First-principles data

When V3O5F (Pmn21) is calculated with r2SCAN+U, the rms atomic displacement of vanadium per Cartesian direction at 298 K is 0.063 Å, the rms atomic displacement of oxygen per Cartesian direction at 298 K is 0.075 Å and the rms atomic displacement of fluorine per Cartesian direction at 298 K is 0.083 Å.

We ran r2SCAN+rVV10 on RbAgAu2S2 (C2/m) and found that its mean Rb Bader volume is 28.2 Å^3, its mean Ag Bader volume is 22.9 Å^3, its mean Au Bader volume is 28.2 Å^3 and its mean S Bader volume is 25.3 Å^3.

When Cu2GeSe4 (I-42m) is calculated with r2SCAN meta-GGA (remark: metallic, and in good metals electrons carry most of the heat), the Pugh's ratio B/G is 3.45, the speed of sound (longitudinal) is 3.19 km s⁻¹, the transverse acoustic velocity is 1.46 km s⁻¹, the Debye-averaged speed of sound is 1.64 km s⁻¹, the Debye temperature (ΘD) is 173 K and the glass limit of κ_lat is 0.43 W/m·K.

In experiments on NaBH4 (cubic, Fm-3m), the density is 1.074 g/cm³ (293 K). We ran r2SCAN meta-GGA on beta-sodium borohydride (P42/nmc) and found that its E_hull is 0.0 meV per atom, its cohesive energy of the solid is 3.15 eV atom⁻¹ and its density is 1.17 g/cm³.

We ran DFT (PBEsol) on 2H-YCuO2 (P63/mmc) (-4.5% biaxial strain in the (0001) plane) and found that its median photon energy of the optical transitions is 6.201 eV, its strain energy is 41.06 meV per atom and its mean in-plane stress σ∥ (positive = tensile) is -10.00 GPa.

We ran r2SCAN meta-GGA on the (110) surface of GaO (P41212) (ending in O over GaO) and found that its surface energy σ is 1.0 J m-2.

We ran r2SCAN meta-GGA on Cr2RuSe4 (P-1) and found that its 24 component of the elastic stiffness tensor in Voigt notation is -0.3 GPa, its 25 component of the elastic stiffness tensor in Voigt notation is -2.7 GPa, its 26 component of the elastic stiffness tensor in Voigt notation is -3.4 GPa, its 34 component of the elastic stiffness tensor in Voigt notation is -0.7 GPa, its 35 component of the elastic stiffness tensor in Voigt notation is -6.9 GPa and its 36 component of the elastic stiffness tensor in Voigt notation is 2.2 GPa.

When NaLi2PSe4 (I-42m) is calculated with r2SCAN meta-GGA, the electron effective mass in the ab plane is 0.62 m₀ and the effective mass of electrons along the crystallographic c axis is 0.51 m₀.

When titanium diantimonide (I4/mcm) is calculated with r2SCAN meta-GGA, the vibrational contribution to the free energy at 50 K is 28 meV per atom, the vibrational contribution to the free energy at 100 K is 24 meV per atom, the vibrational contribution to the free energy at 200 K is 3 meV per atom, the vibrational contribution to the free energy at 298 K is -29 meV per atom, the vibrational contribution to the free energy at 600 K is -169 meV per atom and the vibrational contribution to the free energy at 1000 K is -415 meV per atom.

We ran a dielectric-dependent hybrid + spin-orbit coupling on the LaScO3/CaZrO3 interface, (001) orientation, at the in-plane lattice constant of LaSc0.25In0.75O3 (remark: this method failed a lab check: barrier for electrons) and found that its barrier height for electrons going from the first layer to the second layer is -0.585 eV.

We ran r2SCAN+rVV10 on C14H10Hg2S2 (P-1) and found that its energy separation between the two highest valence bands is 0.01 eV.

When Sc2HfRu3 (P4/mmm) is calculated with r2SCAN meta-GGA, the ε2 at 3 eV excluding the intraband (Drude) term is 14 and the ε2 at 5 eV excluding the intraband (Drude) term is 14.

We ran r2SCAN meta-GGA on the (311) surface of Mn5Co3 (Cmmm) and found that its surface energy σ is 2.4 J m-2.

When I substituting for S (site 4 of 7) in CdZn6S7 (R3m) (1 in 21) is calculated with r2SCAN+D3(BJ)-ATM+SOC (remark: doubtful: it includes the strain energy of another functional's geometry), the substitutional energy is 3.0 eV.

We ran r2SCAN meta-GGA on ScZrAg6 (C2/m) and found that its mean atomic volume is 18 Å^3/atom.

When a (102)-oriented Zn4TeSe2S surface (I-4) (against: TiO2) is calculated with r2SCAN+rVV10, the surface ionization energy (IE) calculated with a semilocal XC functional is 5.80 eV and the surface electron affinity (semilocal DFT) is 3.95 eV.

When a neutral C interstitial in Ti4CuSe8 (I-4m2) (26-atom cell, from the pure elements) is calculated with DFT (PBEsol), the E_f is 2.5 eV.

When unstrained Ba2LaRuO6 (P-1) is measured, the ordered moment is 1.96 μB (powder, for Ru, neutron diffraction). When Ba2LaRuO6 (R-3) (-1% uniaxial strain along [11-20]) is calculated with WC (remark: not the ground state), the maximum local spin moment is 1.858 Bohr magnetons.

We ran DFT (PBEsol) on Cu2Co (P-3m1) and found that its wavenumber of the lowest-lying optical phonon at the Brillouin zone centre (negative if imaginary) is 104.3 1/cm.

We ran r2SCAN meta-GGA on phenakite-type FLiBe and found that its slope of Eg versus pressure is 70.7 meV/GPa, its computed bandgap volume deformation potential αV is -3.82 eV, its computed dE_g^dir/d ln V is -3.78 eV and its bulk modulus −V(∂P/∂V) is 54.0 GPa.

When SrCu2Ga2 (I4/mmm) is calculated with r2SCAN meta-GGA, the ε2 at 0.5 eV excluding the intraband (Drude) term is 36, the ε2 at 0.75 eV excluding the intraband (Drude) term is 32, the ε2 at 1 eV excluding the intraband (Drude) term is 28, the ε2 at 1.25 eV excluding the intraband (Drude) term is 31, the ε2 at 1.5 eV excluding the intraband (Drude) term is 35 and the ε2 at 2 eV excluding the intraband (Drude) term is 13.

We ran r2SCAN meta-GGA on Sr2Au2Zn3Si3 (C2) (remark: doubtful: the cell and its end members may not have kept one structure) and found that its mixing energy relative to SrAuZn3 and SrAuSi3 in the I4mm structure is 13.09 meV per atom.

We ran r2SCAN with HSE06 band edges on H at an interstitial site in AgAuIn2O4 (P-6m2) (in equilibrium with the competing phases the host would decompose into) and found that its ΔHf (EF = E_VBM + Eg/2) is 1.62 eV.

We ran r2SCAN+rVV10 on C10H4Cl5NO2S (P-1) and found that its enthalpy of formation is 0.0 eV atom⁻¹.

When Zr2GeSb3 (P-4m2) is calculated with PET-MAD-S 1.6 (machine-learned potential), the C44 is 51.35 GPa, the Poisson's ratio (Voigt–Reuss–Hill average) is 0.241, the isotropic aggregate VP is 4.549 km s⁻¹, the polycrystalline transverse sound velocity is 2.658 km s⁻¹ and the elastic-constant Debye temperature TD is 309.6 K.

When LuInO3 (P63cm) is calculated with HSE06 hybrid DFT, the computed min. direct gap is 3.54 eV and the computed band gap with SOC is 3.26 eV.

When GdRu2SiC (Cmcm) is calculated with r2SCAN meta-GGA, the worst-axis ρ0λ is 27.7 ×10⁻¹⁶ Ω m².

When C5H5ClN2 (P21/c) is calculated with r2SCAN+rVV10, the occupation n_3p per Cl atom is 5.1 and the occupied Cl 3p band center relative to the valence band maximum is -3.94 eV.

We ran r2SCAN meta-GGA on Cu3Zn2Ga (P-3m1) and found that its magnetic moment is 0.0 μ_B/atom.

When Bi substituting for Se (next to 4 Zn) in Cd2Zn2SSe3 (P3m1) (1 in 12) is calculated with DD-r2SCANH, the computed gap between the highest occupied and lowest unoccupied levels is 0.000 eV.

When La2FePdN (P4/mmm) is calculated with r2SCAN meta-GGA, the shear modulus G is 40.0 GPa, the modulus of elasticity is 105 GPa, the Poisson's ratio ν is 0.31, the density is 7.44 g/cm³, the bulk modulus −V(∂P/∂V) is 93.5 GPa and the universal anisotropy index (5G_V/GR + KV/KR − 6) is 1.1.

We ran PBEsol+DMFT at 600 K with a fixed double counting, paramagnetic on MnBe3 (Pmmn) (double counting: fixed, bands: pbesol, kelvin: 600) and found that its charge gap of the paramagnetic DMFT solution is 0.0 eV, its DMFT mass enhancement is 2.94, its DMFT electronic specific heat coefficient per formula unit is 46.7 mJ/(mol K²), its max. long-lived local moment mz (DMFT, PM phase) is 1.20 Bohr magnetons and its largest DMFT instantaneous local moment m_inst along the spin quantisation axis is 2.18 Bohr magnetons.